Calculated properties

FeCoPt2 (P4mm) by PBEsol -> mean density of states in a window of roughly ±0.4 eV centred on E_F 1.111 states/eV per atom, spin polarization near the Fermi level -39.08 %, largest single-site spin moment (m_max) 2.767 Bohr magnetons
CaMg2Sb2 (P-3m1), at 3 GPa by PBEsol -> min. optical phonon freq. at Γ (imag. as negative) 83.96 1/cm, average lattice thermal conductivity at room temperature 7.153 W m⁻¹ K⁻¹, κ_L (⊥ c, 300 K) 6.920 W m⁻¹ K⁻¹, κ_L,c(300 K) 7.619 W m⁻¹ K⁻¹, average κ_L at room temperature (isotopically pure) 7.256 W m⁻¹ K⁻¹; vs experiment: CaMg2Sb2 (P-3m1) at ambient pressure: thermal conductivity = 4.55 W/(m K) (polycrystal, 295 K, laser flash)
antifluorite potassium selenide (Fm-3m) by GW (G0W0@PBE) -> computed minimum direct band gap 3.945 eV
Mg5PbBi2 (R-3m) by r2SCAN -> computed band gap 0.0 eV
RuPSe (P21/c) by r2SCAN+rVV10 -> crystallographic density D_x 7.17 g/cm³, E_hull (compound itself excluded from the hull) 154 meV/atom, energy of cohesion 4.87 eV atom⁻¹; vs experiment: density = 7.14 g/cm³ (arsenopyrite type, 298 K, X-ray density)
Cs4PtCO3 (P-6m2) by r2SCAN+rVV10 -> net spin moment 0.0 Bohr magnetons per atom
NaIn (Fd-3m), +1.2% biaxial strain in the (001) plane by PBE -> mean density of states in a window of roughly ±0.2 eV centred on E_F 0.255 states/eV per atom, mean Fermi velocity ⟨v_F⟩ 7.308 10⁵ m/s, elastic strain energy 0.205 meV/atom, direction-averaged in-plane stress σ_ip (positive for tension) 0.230 GPa
VTaCSi (R3m) by r2SCAN -> computed band gap 0.0 eV
Zn2BeTe3 (Imm2) by HSE06 -> net spin moment 0.0 Bohr magnetons per atom
HfSSe (P21/m), 2D sheet, 1 layer by r2SCAN+D3(BJ) -> cleavage energy E_cl 0.3 J m-2
Os2PtBe (F-43m) by r2SCAN -> atomic volume 14 Å³ per atom
beta-TaNO by LDA -> computed minimum direct band gap 2.077 eV; vs experiment: smallest direct gap = 2.67 eV (powder, optical)